compound; symmetry; case; functional; result; measured
wolframite InTaO4; P2/c; La substituting for Ta, 1 in 4; r2SCAN; "lattice constant a 4.979 Å; lattice constant b 5.850 Å; lattice constant c 5.282 Å; mean distance from the doped site to its 6 nearest neighbours 2.361 Å; change in volume per atom 6.052 %"; -
NaCl-type NaH; -; -; r2SCAN+rVV10; lattice constant a 4.778 Å; a = 4.88 Å (rock salt, X-ray diffraction)
tetragonal Pd6CoFe; P4/mmm, tetragonal; -0.75% biaxial strain in the (001) plane; PBEsol; "lattice constant a 3.781 Å; lattice constant c 7.705 Å; density 11.36 g/cm³; mean distance to the nearest neighbour 2.673 Å; shortest distance from Co to its first shell of neighbours 2.673 Å; longest distance from Co to its first shell of neighbours 2.696 Å"; -
alpha-TeO2; P41212; -; HSE06; "lattice constant a 4.861 Å; lattice constant c 7.680 Å; density 5.843 g/cm³; mean distance to the nearest neighbour 1.870 Å; shortest distance from O to its first shell of neighbours 1.870 Å; longest distance from O to its first shell of neighbours 2.113 Å"; a = 4.811, c = 7.613 Å (powder X-ray diffraction), density = 6 g/cm³ (paratellurite, 293 K)
CdI2-type SiS2; -; -; HSE06+D3; "lattice constant a 3.257 Å; lattice constant c 5.974 Å; density 2.790 g/cm³; mean distance to the nearest neighbour 2.288 Å; mean distance from S to its 3 nearest neighbours 2.288 Å"; SiS2 (orthorhombic, Ibam): density = 2.02 g/cm³
ZnIrBr6; R-3; -; r2SCAN; "lattice constant a 6.383 Å; lattice constant c 17.15 Å; density 6.067 g/cm³; mean distance to the nearest neighbour 2.507 Å"; -
L12 Cu3Au; Pm-3m; -; optB86b-vdW; lattice constant a 3.751 Å; a = 3.748 Å (Cu3Au I, 291 K, X-ray diffraction)
monoclinic Al2V2K2O7; Cm, monoclinic; -; PBE+U; "lattice constant a 9.749 Å; lattice constant b 6.097 Å; lattice constant c 9.188 Å; β of the conventional cell 116.0 °"; -
rhombohedral LiNO3; R-3c, rhombohedral; -; PBEsol; "lattice constant a 4.690 Å; lattice constant c 14.977 Å"; a = 4.68, c = 15.23 Å (G0_1 type)
monoclinic ordered TaSe0.75S1.25; Cm, monoclinic; Cm order with 58% unlike pairs; r2SCAN+D3(BJ); "lattice constant a 11.78 Å; lattice constant b 6.809 Å; lattice constant c 7.434 Å; density 7.443 g/cm³; mean distance to the nearest neighbour 2.493 Å; β of the conventional cell 123.0 °"; -
Ge-III; -; -; r2SCAN; "lattice constant a 5.948 Å; lattice constant c 7.101 Å; density 5.761 g/cm³; mean distance to the nearest neighbour 2.484 Å; mean distance from Ge to its 4 nearest neighbours 2.495 Å"; a = 5.93, c = 6.98 Å (γ, tP12, metastable, decompressed from β-Ge), density = 5880 kg/m³ (γ, tP12, metastable, decompressed from high pressure)
rhombohedral SnPb4Se5; R-3m, rhombohedral; at 3 GPa; HSE06; "lattice constant a 4.261 Å; lattice constant c 52.28 Å; density 8.135 g/cm³; mean distance to the nearest neighbour 3.007 Å; shortest distance from Sn to its first shell of neighbours 2.967 Å; longest distance from Sn to its first shell of neighbours 2.967 Å"; -
hcp Tc; -; -; vdW-DF-cx; "lattice constant a 2.729 Å; lattice constant c 4.366 Å"; a = 2.743, c = 4.4 Å (hexagonal)
cubic perovskite MnKF3; Pm-3m, cubic; -; HSEsol; lattice constant a 4.154 Å; a = 4.19 Å
4H-Ag; -; -; r2SCAN; "lattice constant a 2.902 Å; lattice constant c 9.498 Å"; a = 2.886, c = 10 Å (diffraction)
trigonal B5AlP5As; P3m1, trigonal; +1.5% uniaxial strain along [11-20]; r2SCAN; "lattice constant a 3.317 Å; lattice constant c 16.78 Å; density 3.200 g/cm³; mean distance to the nearest neighbour 2.013 Å; shortest distance from Al to its first shell of neighbours 2.214 Å; longest distance from Al to its first shell of neighbours 2.375 Å"; -
orthorhombic InCr2VB4; Pmmm, orthorhombic; -; r2SCAN; "lattice constant a 2.940 Å; lattice constant b 2.960 Å; lattice constant c 8.816 Å; density 6.775 g/cm³; mean distance to the nearest neighbour 2.006 Å"; -
MgZn2-type Ru2Gd; -; -; PBEsol; "lattice constant a 5.203 Å; lattice constant c 8.876 Å"; a = 5.276, c = 8.904 Å (MgZn2 type (C14))
orthorhombic Fe4Mn; Fmmm, orthorhombic; -; PBEsol; "lattice constant a 2.772 Å; lattice constant b 3.924 Å; lattice constant c 19.81 Å; density 8.577 g/cm³; mean distance to the nearest neighbour 2.402 Å; shortest distance between two atoms 2.402 Å"; -
trigonal Mg6Ba2Ge3; P31m, trigonal; Sn substitutional on Ge, 1 in 9; r2SCAN; "lattice constant a 8.539 Å; lattice constant c 4.653 Å; mean distance from the doped site to its 5 nearest neighbours 2.917 Å; change in volume per atom 1.489 %"; -
orthorhombic Al2Cu3Co3; Amm2, orthorhombic; -; PBEsol; "lattice constant a 4.094 Å; lattice constant b 5.037 Å; lattice constant c 8.782 Å; density 7.727 g/cm³; mean distance to the nearest neighbour 2.490 Å; shortest distance from Al to its first shell of neighbours 2.501 Å"; -
tetragonal GaRuV; I4mm, tetragonal; W substitutional on vanadium, 1 in 9; r2SCAN; "lattice constant a 3.011 Å; lattice constant c 9.016 Å; mean distance from the doped site to its 14 nearest neighbours 2.788 Å; change in volume per atom 0.887 %"; -
tetragonal ZnCoMn2; P4mm, tetragonal; -; r2SCAN; "lattice constant a 2.991 Å; lattice constant c 6.016 Å; density 7.225 g/cm³; mean distance to the nearest neighbour 2.528 Å; shortest distance from Co to its first shell of neighbours 2.460 Å; longest distance from Co to its first shell of neighbours 3.013 Å"; -
LiCu2Ge; Fm-3m; -; r2SCAN; "lattice constant a 5.834 Å; density 6.912 g/cm³; mean distance to the nearest neighbour 2.526 Å"; a = 5.892 Å (diffraction)